DFT results

ordered Sc0.5Al0.5N (No. 156) ((0001) biaxial strain, ε = -1.5%) was studied in HSE, where its calculated smallest direct gap equals 4.369 eV.
Within HSE06@PBE, NaNO2 (No. 44) ((010) biaxial strain, ε = -0.5%) is found to have a calculated smallest direct gap of 4.525 eV. Experiment gives unstrained NaNO2 (Imm2) an optical gap of 3.14 eV (single crystal, 298 K, approximate, optical absorption edge).
Within PBE0@PBE, ordered ZnS0.5Se0.5 (No. 115) is found to have a calculated smallest direct gap of 3.490 eV.
Within HSE, the (11-20) surface plane of RbLaS2 (rubidium lanthanum sulfide) (No. 166) (8.5 Å thick film) is found to have a calculated smallest direct gap of 3.476 eV.
AlBAs2 (P-4m2) was studied in r²SCAN, where its calculated smallest direct gap equals 0.975 eV.
Within HSE, RbAgO (P4/nmm) is found to have a calculated smallest direct gap of 1.897 eV.
LiI (lithium iodide) (No. 225) (under uniaxial strain of -1% in the [001] direction) was studied in PBE+SOC, where its calculated smallest direct gap equals 3.893 eV. In experiments on unstrained LiI (Fm-3m), the optical gap is 5.94 eV (lowest exciton peak).
A 2D sheet of ordered HfS0.5SeTe0.5 was studied in HSEsol (remark: doubtful: the step to a band edge, which was taken from another method's bands, may not hold here), where its calculated smallest direct gap equals 0.679 eV.
hexagonal La2O3 (No. 164) (at 7.5 GPa) was studied in DFT-LDA, where its calculated smallest direct gap equals 3.782 eV. In the lab, La2O3 (C-form, Ia-3) shows an optical gap of 5.6 eV (film, onset of strong absorption, UV absorption edge).
Within GW (G0W0@PBE), ScInAl2N4 (Pm) (+1.5% biaxial strain in the (100) plane, other dimensions held) is found to have a calculated smallest direct gap of 3.159 eV.
Within PW91, a 2D sheet of LiCuBr2 (lithium copper bromide) (in-plane uniaxial ε = +1%, ⊥ shortest lattice translation, other dimensions kept constant) is found to have a calculated smallest direct gap of 2.290 eV.
Mg3Al2N4 (magnesium aluminum nitride) (No. 15) was studied in PBE+D3, where its calculated smallest direct gap equals 2.884 eV.
Within vdW-DF-cx, KO3Br (R3m) (+1.2% biaxial strain in the (0001) plane) is found to have a calculated smallest direct gap of 3.055 eV.
Within PBE+D4, ordered In0.2Ga0.6Al0.2Sb (No. 44) ((001) biaxial strain, ε = -1.2%) (remark: doubtful: the gap is so narrow that the bands may be crossed or inverted) is found to have a calculated smallest direct gap of 0.115 eV.
TiSiC2 (No. 160) was studied in GGA-PBEsol, where its calculated smallest direct gap equals 1.359 eV.
Within PBE0@PBE, GeBiSb3Te7 (P3m1) (remark: doubtful: the step to a band edge, which was taken from another method's bands, may not hold here) is found to have a calculated smallest direct gap of 0.771 eV.